First-principles data

1. InMg₂Zn (space group P4/mmm): DFT-PBEsol ΔH_f -0.1 eV atom⁻¹
2. Co₃LiO₅ (space group Cmcm): r2SCAN+U highest magnetic moment on any atom 2.86 μ_B, spontaneous magnetization 0.00 T, min(E_non-FM) − E_FM -201 meV per magnetic atom
3. CdO (space group Fm-3m): RPBE atomic volume 14 Å³ per atom [measured: volume 12.94 Å³/atom (diffraction)]
4. BaC₂F₂MgNa₂O₆ (space group P3̄m1): DFT-HSE06 high-frequency dielectric constant 2.37, minimum optical phonon frequency at q = 0 -87 cm⁻¹, maximum phonon frequency ω_max at Γ (with NAC) 1626 cm⁻¹
5. AgLi₃ (space group Pm3̄m): DFT-PBEsol compression modulus 28 GPa
6. AcBiO₂Se (space group I4mm): DFT-HSE06 calculated E_g (direct) 2.02 eV
7. LuNaO₂ (space group I4₁/amd): WC calculated minimum direct band gap 3.727 eV
8. delafossite AlCuO₂ (space group R3̄m), under 8 GPa pressure: PET-OMat-S+D3(BJ) (machine-learned potential) atomic volume 10 Å³ per atom [measured: AlCuO2 (R-3m) at ambient pressure: volume 10.04 Å³/atom (diffraction)]
9. GeRu₂Si (space group P4/mmm): DFT-r2SCAN (remark: doubtful: it includes the strain energy of another functional's geometry) ΔH_f -0.4 eV atom⁻¹
10. ILaSi (space group P3̄m1): r2SCAN+rVV10 interlayer slip barrier per unit area 1.28 meV/Å^2, interlayer sliding barrier (at the harder gap if there are two) 1.28 meV/Å^2
11. AuCu3-type In₃Y (space group Pm3̄m), under 4 GPa pressure: DFT-PBEsol average DOS within approximately ±0.2 eV of the Fermi level 0.442 states/eV per atom, Drude ħω_p (rms average over x, y and z) 6.514 eV, direction-averaged ρλ 10.61 10⁻¹⁶ Ω m²
12. MgNi₂Sb₂Ti (space group I4̄2d): DFT-PBE volumetric mass density 6.64 g/cm³, cohesive energy of the solid 4.17 eV atom⁻¹
13. B₂Re₂Ru (space group P4/mbm), point defect W_Re, 25% W doping: DFT-r2SCAN a-axis lattice constant 5.490 Å, length of lattice vector c 3.618 Å, avg. dopant–NN distance (15 neighbors) 2.653 Å, per-atom volume change ΔV/V_0 0.868 %
14. AlCLi (space group P6₃mc): an independent-particle absorption spectrum (r2SCAN, shifted to HSE06's gap) high-frequency dielectric constant ε_∞ in the independent-particle approximation 7.24, long-wavelength birefringence in the independent-particle approximation 0.144, static refractive index in the independent-particle approximation 2.69, variation of the optical absorption onset with polarisation 0.11 eV, calculated optical absorption edge minus bandgap 1.46 eV
15. cubic O₃SrTi (space group Pm3̄m), -0.8% axial strain in the [110] direction: DFT-HSE06 calculated minimum direct band gap 3.585 eV [measured: unstrained O3SrTi (cubic perovskite, Pm-3m): smallest direct gap 3.75 eV (Γ-Γ)]
16. AgPSi (space group R3m): r2SCAN+rVV10 ΔH_f 0.0 eV atom⁻¹